GaP(100) with a hexagonal GaN(112̄0) overlayer was studied in r2SCAN+rVV10 with HSE06 band edges, where its Ev(film) - Ev(substrate) equals -0.88 eV and its Ec(film) - Ec(substrate) equals 0.11 eV.

MoS3 [P-1] was studied in r2SCAN+rVV10, where its ρ equals 4.37 g/cm3, its E_hull (compound itself excluded from the hull) equals 282 meV atom⁻¹, its cohesive energy Ec equals 4.27 eV/atom and its Fermi-level density of states equals 0.29 per eV per atom.

Within HSE06, substitutional Al on the Ga site next to a H interstitial in wurtzite gallium mononitride [No. 186] is found to have a metastable E(0/1-) - E_VBM of 1.90 eV and a metastable E_CBM - E(0/1-) of 1.30 eV.

Rb2HgHfI6 [R-3] was studied in r2SCAN+rVV10, where its Rb-site Vzz equals 0.49 ×10²¹ V/m², its asymmetry parameter η of the Rb EFG tensor equals 0.00, its Rb quadrupolar coupling constant CQ (absolute value) equals 1.58 MHz, its highest zero-field quadrupole resonance frequency of the Rb nuclei equals 0.789 MHz, its Hf-site Vzz equals 1.91 ×10²¹ V/m² and its asymmetry parameter η of the Hf EFG tensor equals 0.00.

Within r2SCAN + spin-orbit coupling, electrons in the conduction band of trigonal holmium oxysulfide [No. 164] is found to have an absolute Seebeck coefficient S(T = 600 K) at doping level N = 1e+18 cm⁻³ of -592 μV K⁻¹, an absolute Seebeck coefficient S(T = 600 K) at doping level N = 1e+19 cm⁻³ of -395 μV K⁻¹, an absolute Seebeck coefficient S(T = 600 K) at doping level N = 1e+20 cm⁻³ of -206 μV K⁻¹ and an absolute Seebeck coefficient S(T = 600 K) at doping level N = 1e+21 cm⁻³ of -76 μV K⁻¹.

Within r2SCAN, LaMgCu2Si2 [P-3m1] is found to have an unscreened Drude ħω_p of 4.37 eV, a lowest bulk plasmon energy of 14.47 eV, a solar absorptance of an opaque sample of 48 %, a visible light transmission (VLT) through a 10 nm film of 29 %, a hyperbolic spectral bandwidth Δ(ħω) of 0.00 eV and a mean ε2 over 800–2500 nm (interband only, no Drude term) of 23.

Within r2SCAN, SrIrGa4 [Cmcm] is found to have a Sr 4d partial density of states at the Fermi level per eV per Sr atom of 0.38, an Ir 5d partial density of states at the Fermi level per eV per Ir atom of 0.40, a Ga 4s partial density of states at the Fermi level per eV per Ga atom of 0.043 and a Ga 4p partial density of states at the Fermi level per eV per Ga atom of 0.31.

A Ti monovacancy in ilmenite-type zinc metatitanate [No. 148] was studied in r2SCAN with HSE06 band edges (remark: further charges may be stable), where its zero-phonon line for electron capture in charge state 0 equals 2.64 eV and its classical barrier for nonradiative electron capture in the 0 charge state equals 0.02 eV.

Within EV93, corundum-type In2O3 [R-3c] (-3% uniaxial strain along [1-100]) (remark: doubtful) is found to have a hole effective mass (harmonic mean over directions) of 1.502 m_e.

Within r2SCAN, Sr2CaPtO6 [P21/c] (at 300 K) is found to have a lattice thermal conductivity along the a axis within a single 100 nm grain of 1.8 W m-1 K-1, a b-axis lattice thermal conductivity of a single 100 nm grain of 1.8 W m-1 K-1 and an intragranular κ_lat along the c axis (grain size 100 nm) of 2.0 W m-1 K-1.

tetragonal MgPd₂Zn [No. 123] was studied in r2SCAN, where its Mg-site Vzz equals -0.42 ×10²¹ V/m², its asymmetry parameter η of the Mg EFG tensor equals 0.00, its Mg quadrupolar coupling constant CQ (absolute value) equals 2.02 MHz, its highest zero-field quadrupole resonance frequency of the Mg nuclei equals 0.607 MHz, its Pd-site Vzz equals 3.74 ×10²¹ V/m² and its asymmetry parameter η of the Pd EFG tensor equals 0.00.

Within r2SCAN+D3(BJ), triclinic C₆H₆BIO₂ [No. 2] is found to have an electron effective mass m* of 1.76 m_e.

I4/mcm TiSb2(110) on P63mc AlN(11-20) was studied in r2SCAN+rVV10, where its shortest interatomic distance across the interface equals 1.98 Å and its dipole potential step across the interface equals 0.78 eV.

Zn2GeSiP4 [I-4] was studied in r2SCAN, where its ν of the strongest IR band equals 471 cm^-1, its absolute infrared intensity of the most intense band equals 822 km/mol, its total intensity of the IR-active modes equals 2261 km/mol and its maximum polar LO phonon wavenumber equals 487 cm^-1.

Within LDA, tetragonal CeFeGe₃ [No. 107] (remark: doubtful: the average over energy may be far from the value at the Fermi level itself, and can even change the other way) is found to have an average DOS within approximately ±0.2 eV of the Fermi level of 1.053 states/eV per atom.

Within PBE0, xenotime-type gadolinium(III) arsenate (remark: without LO-TO splitting) is found to have a highest Γ-point phonon frequency of 895 cm^-1. In the lab, it shows a highest zone-centre phonon of 887 cm⁻¹ (polarised Raman).

monoclinic K₄Ge₂O[B₄O₈(OH)]₂ [No. 15] was studied in r2SCAN, where its hole effective mass along [100] equals 10 m_e and its hole mass along the b-axis equals 35 m_e.

Within r2SCAN, tetragonal CaAu₂InAl [No. 129] is found to have an unscreened Drude ħω_p of 5.47 eV, a lowest of the three principal unscreened plasma energies of 3.66 eV, a lowest bulk plasmon energy of 10.65 eV, a localised surface plasmon Q factor (−ε1/ε2) for 633 nm light of 0.79, a solar absorptance of an opaque sample of 27 % and a visible light transmission (VLT) through a 10 nm film of 28 %.

monoclinic MnFePt₄Ni₄ [No. 10] was studied in r2SCAN+rVV10 (remark: not the ground state), where its average DOS within approximately ±0.4 eV of the Fermi level equals 0.906 states/eV per atom, its spin polarization around the Fermi energy equals -46.60 %, its maximum local spin moment equals 3.649 Bohr magnetons and its energy relative to the composition-weighted average of FePt₂Ni₂ and MnPt₂Ni₂ in their R3̄m forms equals -1.905 meV atom⁻¹.

O vacancy in BaSnSi3O9 [P-6c2] (site 6k at 0.42 0.28 0.25) was studied in r2SCAN with HSE06 band edges (remark: further charges may be stable), where its E(2+/0) - E_VBM equals 2.57 eV and its E_CBM - E(2+/0) equals 3.23 eV.

193Ir Mössbauer spectroscopy of tetragonal Rh₉Ir₂Pt [No. 123] was studied in r2SCAN, where its iridium isomer shift referenced to metallic iridium equals 0.71 mm/s.

Within r2SCAN, monoclinic Ba₂Pd₆ZnBi [No. 12] is found to have a shortest Pd–Zn bond length of 2.56 Å, a shortest Pd–Bi bond length of 2.69 Å and a shortest Ba–Pd bond length of 3.29 Å.

tetragonal HfTi₂SnC [No. 123] was studied in r2SCAN, where its Hf 5d partial density of states at the Fermi level per eV per Hf atom equals 0.39, its Ti 3d partial density of states at the Fermi level per eV per Ti atom equals 0.63, its Sn 5s partial density of states at the Fermi level per eV per Sn atom equals 0.005, its Sn 5p partial density of states at the Fermi level per eV per Sn atom equals 0.062 and its C 2p partial density of states at the Fermi level per eV per C atom equals 0.055.

silver subfluoride (Ag₂F) was studied in r2SCAN, where its resistivity ρ at 300 K equals 15.0 μΩ cm. In experiments on Ag2F (P-3m1), the resistivity is 90.9 μΩ cm (in the basal plane, 295 K, conductivity, along metallic layers).